Calculated properties

YIn (P4/mmm) | DFT (r2SCAN) | E_hull 8 meV atom⁻¹ | cohesive energy of the solid 3.87 eV/atom | density of states at the Fermi energy 0.53 per eV per atom | γ_band 2.50 mJ/(mol K²) | D_calc 6.42 g/cc
Cu6Sn5 (C2/c, #15) | DFT (r2SCAN) | density at 300 K 8.19 g/cc | static bulk modulus 93 GPa | incompressibility at 0 K 91 GPa | incompressibility at 300 K 86 GPa | heat capacity Cp at 300 K 277 J/(mol K) | gravimetric heat capacity (T = 300 K) 0.285 J g⁻¹ K⁻¹; vs measured: bulk modulus 84.4 GPa (ultrasonic pulse-echo), heat capacity 278.9 J/(mol K) (polycrystal, 295 K, differential scanning calorimetry); Cu6Sn5 (NiAs type, P63/mmc): density 8.28 g/cm³